The measured first electron affinity of niobium is 89 kJ/mol. In the gas phase, lead has a first electron affinity of 34 kJ/mol as a free atom. Cobalt has a first electron affinity of 64 kJ/mol. Manganese has no positive first electron affinity: its atomic anion is unbound. What is the first electron affinity of palladium? It is 54 kJ/mol. The first electron affinity of the strontium atom is 5.0 kJ/mol. The first electron affinity of silver is 126 kJ/mol. The first electron affinity of gold is 223 kJ/mol. Krypton has no positive first electron affinity: its atomic anion is unbound. The first electron affinity of barium is 14 kJ/mol.